First-principles data

At the r2SCAN level, the point defect V_Pt^0 (next to 2 Ga, 8 Pt and 2 Y) in YPt6Ga in P4/mmm (32-atom cell, from the pure elements) shows a formation energy E_f of 1.23 eV.
According to r2SCAN, IrSbS in Pca2_1 has a single-crystal elastic constant C11 of 317 GPa, a single-crystal elastic constant C12 of 70.2 GPa, a single-crystal elastic constant C13 of 69.5 GPa, a single-crystal elastic constant C22 of 329 GPa, a single-crystal elastic constant C23 of 70.1 GPa and a single-crystal elastic constant C33 of 313 GPa.
According to PBEsol, Heusler MnFe2Si (-0.75% uniaxial strain along [001]) has a wavenumber of the lowest-lying optical phonon at the Brillouin zone centre (negative if imaginary) of 248.8 cm^-1.
At the r2SCAN+rVV10 level, ordered Cd0.5Zn0.5Te0.75Se0.25 in C2 shows a D_calc of 5.73 g/cm3, an E_hull (compound itself excluded from the hull) of 23 meV per atom and an E_coh per atom of 2.59 eV atom⁻¹.
At the HSEsol level, K3Cu3Th2S7 in Cmcm shows a calculated energy band gap of 2.31 eV. Measurements on it find an optical gap of 2.49 eV (at an unstated temperature, by optical spectroscopy).
According to r2SCAN, CuInSn in F-43m has a CIE 1976 lightness of 92, a CIELAB red-green coordinate a* of -1, a b* (CIELAB color) of 1 and a metric chroma C*ab of 1.
According to PBEsol, BaVAs2O8 in C2/m (at 5 GPa) has a volume per atom of 13.1 A^3/atom. In experiments on BaVAs2O8 (P21/c) at ambient pressure, the volume is 13.99 Å³/atom (diffraction).
At the r2SCAN level, Zr3O3N2 in Cm (at 600 K) shows a median free path ℓ of the phonons that carry heat of 39 nm, a median phonon group velocity (heat-carrying modes) of 3.7 km/s and a median phonon scattering time for heat-carrying modes of 8.7 ps.
At the HSE06+D3 level, Sb4O2TeSeS2 in Cm shows an E_f of -0.57 eV atom⁻¹.
According to r2SCAN+rVV10 with HSE06 band edges, the point defect N_O in O1-nickel dioxide in P-3m1 (in equilibrium with the phases into which the crystal would decompose) has an E_f(q = +1, EF = E_VBM) of 3.83 eV, an E_f(q = 0, EF = E_VBM) of 4.53 eV and an E_f(q = -1, EF = E_VBM) of 6.18 eV.
At the PET-MAD-S 1.6+D3(BJ) (machine-learned potential) level, Sc2AlN3 in Immm (-1.5% uniaxial strain along [001]) shows a volume per atom of 10.1 A^3/atom.
At the LDA level, CsRbO in F-43m shows an effective mass of electrons of 0.33 m₀.
At the r2SCAN level, K2B10O14(OH)4·H2O in P-1 shows a volume per atom of 10.5 A^3/atom. When it is measured, the volume is 10.44 Å³/atom (100 K, diffraction).
At the r2SCAN with spin–orbit coupling level, electrons in Zn2SeS in R3m shows a thermopower S with 1e+18 carriers/cm³ at 600 K of -357 uV/K, a thermopower S with 1e+19 carriers/cm³ at 600 K of -173 uV/K and a thermopower S with 1e+20 carriers/cm³ at 600 K of -54 uV/K.
According to r2SCAN and r2SCAN+rVV10, SnGe3Se4 in Pm (remark: signs depend on the cell's orientation) has an ionic part of the EO coefficient r33 of 3.83 pm/V, an ionic part of the EO coefficient r11 of 2.48 pm/V, an ionic part of the EO coefficient r51 of 0.37 pm/V, an ionic part of the EO coefficient r13 of 0.37 pm/V, an ionic part of the EO coefficient r62 of 0.81 pm/V and an ionic part of the EO coefficient r53 of 0.37 pm/V.
According to r2SCAN+rVV10, LiPaI4 in C2/m has an E_hull of 38 meV per atom, an E_coh per atom of 3.55 eV atom⁻¹, a D_calc of 5.53 g/cm3 and a formation enthalpy with spin-orbit coupling of -1.138 eV atom⁻¹.
According to PBEsol+DMFT at 600 K with a fixed double counting, paramagnetic, Ti2MnNiSi2 in Pmn2_1 (double counting: fixed, bands: pbesol, kelvin: 600) has an Eg (DMFT, paramagnetic) of 0.0 eV, a mass enhancement m*/m from DFT+DMFT of 1.95, a γ per formula unit (DMFT) of 26.0 mJ/(mol K²), a DMFT persistent local moment of 1.23 μB and a DMFT instantaneous local magnetic moment of 2.29 μB.
According to HSE06, BaNiSn2 in R-3m has a calculated energy band gap of 0.00 eV.
According to r2SCAN with spin–orbit coupling, conduction electrons in Ag2AlBSe4 in I-4 has a thermopower S with 1e+18 carriers/cm³ at 300 K of -261 uV/K, a thermopower S with 1e+19 carriers/cm³ at 300 K of -99 uV/K and a thermopower S with 1e+20 carriers/cm³ at 300 K of -26 uV/K.
At the r2SCAN+rVV10 level, InGaP2(100) [zincblende (110)] with a Ba2MgWO6(110) overlayer shows an ideal work of separation of 0.740 J m-2, a closest atomic contact across the interface of 1.94 Å and an interface dipole of -1.38 eV.
At the r2SCAN+rVV10 level, Cs3Ba2NpS6 in C2/m shows an E_hull of 4 meV per atom, an E_coh per atom of 4.37 eV atom⁻¹, a D_calc of 4.56 g/cm3 and a formation enthalpy with spin-orbit coupling of -1.869 eV atom⁻¹.
According to r2SCAN, YMg4Pd in Pmma has a density of states at the Fermi level of 0.52 per eV per atom.
At the r2SCAN+rVV10 level, GaAlSi2As2 in Pmn21 shows an E_f of -0.33 eV atom⁻¹.
According to HSE06, ZnPbSn2P3Sb in P1 has an E_f of 0.00 eV atom⁻¹.